- C4H6I (C2/c, 88 atoms per cell, 143 K, diffraction): unit cell volume (experimental) 1070 Å³
- Nb4GaS8 (F-43m, 52 atoms per cell, 293 K, diffraction): unit cell volume (experimental) 996 Å³
- KSn4(PO4)3 (R3c, hexagonal axes, Z = 6, X-ray diffraction): unit cell volume (experimental) 1990 Å³
- RbGeB3O7 (Pna21, Z = 4, 293 K, diffraction): unit cell volume (experimental) 616 Å³
- PrRu4As12 (filled skutterudite, Im-3, Z = 2): unit cell volume (experimental) 613 Å³
- MgO (Fm-3m, Z = 4, 77 K, diffraction): unit cell volume (experimental) 74 Å³
- Tl2Cd2(SO4)3 (langbeinite, P213, Z = 4): unit cell volume (experimental) 1120 Å³
- Mo3Al2C (β-Mn type, P4132, 24 atoms per cell, polycrystal): unit cell volume (experimental) 323 Å³
- UAl4 (Imma, 20 atoms per cell, Weissenberg X-ray photographs): unit cell volume (experimental) 379 Å³
- LiMn2O4 (Fd-3m, Z = 8, diffraction): unit cell volume (experimental) 560 Å³
- GdNi5 (D2d, P6/mmm, 6 atoms per cell): unit cell volume (experimental) 83 Å³
- ZnH16C4S2N2O8 (C2/m, 132 atoms per cell, 223 K, diffraction): unit cell volume (experimental) 1280 Å³
- C10H11BrNO (P-1, 48 atoms per cell, 113 K, diffraction): unit cell volume (experimental) 485 Å³
- La2CuS4 (P21/c, 28 atoms per cell, diffraction): unit cell volume (experimental) 613 Å³
- Na2KSb (Fm-3m, Z = 4, X-ray diffraction): unit cell volume (experimental) 461 Å³
- FeO (NaCl type, Fm-3m, Z = 4, on Fe boundary): unit cell volume (experimental) 80 Å³
- Na2CrO4 (Cmcm, Z = 4, diffraction): unit cell volume (experimental) 393 Å³
- Pb3O4 (minium, P42/mbc, Z = 4, 298 K, X-ray diffraction): unit cell volume (experimental) 510 Å³
- PdSeO3 (P21/m, Z = 2, 193 K, diffraction): unit cell volume (experimental) 151 Å³
- LaCu2 (P6/mmm, 3 atoms per cell, 300 K, powder X-ray diffraction): unit cell volume (experimental) 62 Å³
- CsCl (Pm-3m, Z = 1): unit cell volume (experimental) 70 Å³
- Pt3O4 (NaxPt3O4 type, Pm-3n, 14 atoms per cell, X-ray powder diffraction): unit cell volume (experimental) 174 Å³
- YZnAsO (P4/nmm, Z = 2, single crystal, single-crystal X-ray diffraction): unit cell volume (experimental) 137 Å³
- NaVO2 (α-NaFeO2 type, R-3m, hexagonal axes, Z = 3, approximate, recalculated lattice parameters): unit cell volume (experimental) 126 Å³